First-principles data

hexagonal tantalum tungsten chromium nitride (TaW4CrN6) [P-6m2]
functional: MACE-MPA-0 (machine-learned potential)
remark: without LO-TO splitting
highest-frequency Γ mode without LO–TO splitting: 558 1/cm

orthorhombic lead oxide (Pb3O4) [Pbam], +3% uniaxial strain along [010]
functional: DFT (PBEsol)
remark: without LO-TO splitting
highest-frequency Γ mode without LO–TO splitting: 486 1/cm
measured: unstrained Pb3O4 (minium, P42/mbc): highest zone-centre phonon 548 cm⁻¹ (powder, 295 K, micro-Raman)

Zr2Ir3Cd2 [R-3m]
functional: r2SCAN meta-GGA
remark: without LO-TO splitting
highest-frequency Γ mode without LO–TO splitting: 201 1/cm

cubic intermetallic Fe2NiSn [F-43m]
functional: DFT (PBEsol)
remark: without LO-TO splitting
highest-frequency Γ mode without LO–TO splitting: 247 1/cm

tetragonal intermetallic Fe4Al3 [I4/mmm]
functional: DFT (PBEsol)
remark: without LO-TO splitting
highest-frequency Γ mode without LO–TO splitting: 378 1/cm

rhombohedral ZnIn2S4
functional: PET-OMAD-S+D3(BJ) (machine-learned potential)
remark: without LO-TO splitting
highest-frequency Γ mode without LO–TO splitting: 368 1/cm

orthorhombic PbCd3SSe3 [Pmm2]
functional: PET-OMat-S (machine-learned potential)
remark: without LO-TO splitting
highest-frequency Γ mode without LO–TO splitting: 237 1/cm

KNiPS4 [P42/mnm]
functional: r2SCAN+rVV10
remark: without LO-TO splitting
highest-frequency Γ mode without LO–TO splitting: 619 1/cm

MgMnSnO4 [Imma]
functional: r2SCAN+U
remark: without LO-TO splitting
highest-frequency Γ mode without LO–TO splitting: 625 1/cm

rhombohedral intermetallic Ta2CoNi3 [R-3m]
functional: r2SCAN meta-GGA
remark: without LO-TO splitting
highest-frequency Γ mode without LO–TO splitting: 405 1/cm

tetragonal Sb2Al3P5 [I-4m2], at 3 GPa
functional: HSE06 hybrid DFT
remark: without LO-TO splitting
highest-frequency Γ mode without LO–TO splitting: 480 1/cm

MgFeO4 [Pnc2]
functional: DFT (PBEsol)
remark: without LO-TO splitting
highest-frequency Γ mode without LO–TO splitting: 717 1/cm

monoclinic PS [C2/c], at 4 GPa
functional: rVV10
remark: without LO-TO splitting
highest-frequency Γ mode without LO–TO splitting: 446 1/cm

trigonal intermetallic IrAgCu2Al4 [P3m1]
functional: MACE-MPA-0 (machine-learned potential)
remark: without LO-TO splitting
highest-frequency Γ mode without LO–TO splitting: 341 1/cm

tetragonal intermetallic Hf3Rh2Cu [P4/mmm]
functional: DFT (PBEsol)
remark: without LO-TO splitting
highest-frequency Γ mode without LO–TO splitting: 160 1/cm

Zr2Nb2CN3 [P4mm]
functional: DFT (PBEsol)
remark: without LO-TO splitting
highest-frequency Γ mode without LO–TO splitting: 652 1/cm